Calculations on a H interstitial (H_{i}) in arsenopyrite-type RuSbTe (at the defect's most favorable μ limit) with r²SCAN with HSE06 band edges (remark: further charges may be stable) yield a defect formation energy at the valence band maximum (q = +1) of 0.70 eV. Calculations on a Br dopant on a S site (Br_{S}) (site 1 of 3) in BaCaGeS4 (P2_1/m, No. 11) (on 1 of 16 sublattice sites) with LAK yield a total spin moment per cell of 1 μB and a largest local magnetic moment (spin contribution) of 0.298 μB. Calculations on Ca2Ir2ZnAl (Ibam, No. 72) with DFT (r2SCAN) yield an electronic density of states at the Fermi level N(EF) of 0.27 per eV per atom. With DFT (PBEsol), we obtain for NbCo (Pnma, No. 62) a unit cell dimension a of 10.10 Å, a length of lattice vector b of 4.227 Å, a unit-cell edge length c of 5.112 Å, a ρ of 9.242 g/cm³ and a nearest-neighbor distance averaged over all atoms of 2.474 Å. With HISS, we obtain for Mn3Si (Pm-3m, No. 221) (constrained to the Mn3Ge lattice) a theoretical band gap Eg of 0.00 eV. In experiments on unstrained Mn3Si (Fm-3m), the band gap is 0 eV (a metal, no gap). With a dielectric-dependent hybrid with spin–orbit coupling, we obtain for the β-Al0.75Ga1.25O3/β-Al0.25Ga1.75O3 interface on a (−201) β-Al0.25Ga1.75O3 substrate (remark: this method failed a lab check: barrier for holes) a valence band offset (β-Al0.75Ga1.25O3 relative to β-Al0.25Ga1.75O3) of -0.104 eV. Calculations on K2UPuN4 (P2/m, No. 10) with DFT (r2SCAN) yield a net magnetization of 0.50 μB per atom. Calculations on NbAsS (Immm, No. 71) with SevenNet-0 (machine-learned potential) yield a lowest optical phonon frequency at Γ (imaginary shown as negative) of 66.29 cm-1. Calculations on ScIn3S6 (R3, No. 146) with hybrid DFT (HSE06) yield a theoretical direct gap Eg^dir of 2.43 eV and a theoretical band gap with SOC of 2.30 eV. Calculations on LiZnPS4 (I-4) with DFT (r2SCAN) yield a ρ of 2.73 g/cm³ and a cohesive energy of 3.38 eV atom⁻¹. With r²SCAN+rVV10, we obtain for Rb2CuFeSe4 (Fddd, No. 70) an electronic density of states at the Fermi level N(EF) of 0.23 per eV per atom. Calculations on K3ErY2Se6 (C2/m, No. 12) with r²SCAN+rVV10 yield an electron effective mass along the a axis of 0.47 mₑ, an effective electron mass in the b direction of 0.47 mₑ and a conduction-band effective mass normal to the (001) plane of 0.73 mₑ. Calculations on electrons in Ba3Ag2S4 (C2/m) with HSE06 with spin–orbit coupling yield a thermoelectric power at room temperature and a carrier density of 1e+18 cm⁻³ of -360 uV/K, a thermoelectric power at room temperature and a carrier density of 1e+19 cm⁻³ of -180 uV/K, a thermoelectric power at room temperature and a carrier density of 1e+20 cm⁻³ of -98 uV/K and a thermoelectric power at room temperature and a carrier density of 1e+21 cm⁻³ of -20 uV/K. With r²SCAN+rVV10, we obtain for YbAuBi (P6_3mc, No. 186) an elastic stiffness C11 of 100 GPa, an elastic stiffness C12 of 82.5 GPa, an elastic stiffness C13 of 41.0 GPa, an elastic stiffness C33 of 71.2 GPa and an elastic stiffness C44 of 32.7 GPa. With r²SCAN+rVV10, we obtain for Ca2MnTe3 (Cmcm) a bulk modulus K of 31 GPa. Calculations on electrons in the conduction band of tetragonal Y2Ge2O7 with HSE06 with spin–orbit coupling yield a thermoelectric power at 900 K and a carrier density of 1e+18 cm⁻³ of -540 uV/K, a thermoelectric power at 900 K and a carrier density of 1e+19 cm⁻³ of -343 uV/K and a thermoelectric power at 900 K and a carrier density of 1e+20 cm⁻³ of -162 uV/K. With r²SCAN with HSE06 band edges, we obtain for a S interstitial (S_{i}) in CaSc2S4 (Pnma, No. 62) (at the defect's most favorable μ limit) (remark: further charges may be stable) a midgap formation energy of 1.36 eV. With DFT (r2SCAN), we obtain for Ca2Fe5B4 (Fmmm, No. 69) an average interband contribution to Im(ε) in the 800–2500 nm range of 23. Calculations on Hg2SBrCl (C2/m, No. 12) with r²SCAN+rVV10 yield an electron density-of-states effective mass of 0.31 mₑ, a conduction band effective density of states Nc at room temperature of 4.3e+18 per cm³, a ΔE to next CB of 0.74 eV, a mh of 1.3 mₑ, a density-of-states mass md* for holes of 3.1 mₑ and an effective valence band density of states (300 K) of 1.4e+20 per cm³. Calculations on Sc2NS (P63/mmc) with DFT (r2SCAN) yield an electric field gradient (EFG) Vzz at scandium nuclei of -0.01 ×10²¹ V/m², an electric field gradient (EFG) Vzz at nitrogen nuclei of 0.11 ×10²¹ V/m², a nitrogen electric field gradient (EFG) asymmetry parameter of 0.00, a N quadrupolar coupling constant CQ (absolute value) of 0.056 MHz, a highest N NQR frequency of 0.042 MHz and an electric field gradient (EFG) Vzz at sulfur nuclei of 3.12 ×10²¹ V/m². With HSE06 with spin–orbit coupling, we obtain for electrons in the conduction band of YMoN3 (C2/c, No. 15) a peak relaxation-time-normalized power factor at room temperature of 15 ×10¹⁰ W/(m K² s), a peak relaxation-time-normalized power factor at 600 K of 25 ×10¹⁰ W/(m K² s) and a peak relaxation-time-normalized power factor at 900 K of 30 ×10¹⁰ W/(m K² s). Calculations on TmAl (Pbcm, No. 57) with DFT (r2SCAN) yield an imaginary part of the interband dielectric function at 3 eV of 12 and an imaginary part of the interband dielectric function at 5 eV of 7.8. Calculations on CsSc3F10 (Pmma) with r²SCAN shifted to the HSE06 gap yield a n (E ∥ a, λ = 589 nm) of 1.51, a refractive index for 589 nm light polarised parallel to the b-axis of 1.53 and a refractive index along the c axis at 589 nm of 1.51. With HSE06+D3(BJ), we obtain for ordered Hf0.5Ti0.5SeTe (P-3m1, No. 164) (+1.5% [11-20] uniaxial strain) a theoretical band gap Eg of 0.00 eV. Calculations on holes in PbZrO3 (Pbam) with HSE06 with spin–orbit coupling yield a peak relaxation-time-normalized power factor at room temperature of 11 ×10¹⁰ W/(m K² s), a peak relaxation-time-normalized power factor at 600 K of 23 ×10¹⁰ W/(m K² s) and a peak relaxation-time-normalized power factor at 900 K of 32 ×10¹⁰ W/(m K² s). With derived from the RPA on the volume (on r²SCAN's orbitals), we obtain for monoclinic AlNbO4 (C2/m, No. 12) a density (RPA) of 4.311 g/cm³. With DFT (r2SCAN), we obtain for AgTa(PO4)2 (C2/m) a static dielectric constant of 8.6. With DFT (r2SCAN), we obtain for Mg3CdS4 (P-43m) (-1.5% uniaxial strain along [001]) a lowest optical phonon frequency at Γ (imaginary shown as negative) of 82.46 cm-1, a κl,avg (300 K) of 12.34 W/mK, a phonon thermal conductivity perpendicular to the c-axis at room temperature of 12.37 W/mK, a κL along the c axis at room temperature of 12.29 W/mK and an average lattice thermal conductivity of the isotopically pure crystal at room temperature of 12.78 W/mK. Calculations on Mg2RhZn (Pm, No. 6) with DFT (r2SCAN) yield an electron occupation of the 4d subshell per rhodium atom of 8.9, a rhodium 4d band centre (filled states only, Fermi level at zero) of -2.27 eV, an electron occupation of the 3d subshell per zinc atom of 10 and a zinc 3d band centre (filled states only, Fermi level at zero) of -7.48 eV. Calculations on electrons in the conduction band of SrMg2O3 (Immm, No. 71) with HSE06 with spin–orbit coupling yield a peak relaxation-time-normalized power factor at room temperature of 2.6 ×10¹⁰ W/(m K² s), a peak relaxation-time-normalized power factor at 600 K of 8.5 ×10¹⁰ W/(m K² s) and a peak relaxation-time-normalized power factor at 900 K of 17 ×10¹⁰ W/(m K² s). Calculations on Cs4Ge(P2Se6)2 (Pca21) with vdW-DF2 yield a unit cell dimension a of 15.021 Å, a length of lattice vector b of 7.776 Å and a unit-cell edge length c of 25.675 Å. In the lab, Cs4Ge(P2Se6)2 (Pca21) shows a = 14.327, b = 7.62, c = 24.63 Å (293 K, diffraction, on the paper's own axes). Calculations on CoNiFe6 (Cmmm) (+4.5% shear strain between [010] and [100]) with DFT (r2SCAN) yield a net magnetization of 2.34 μB per atom.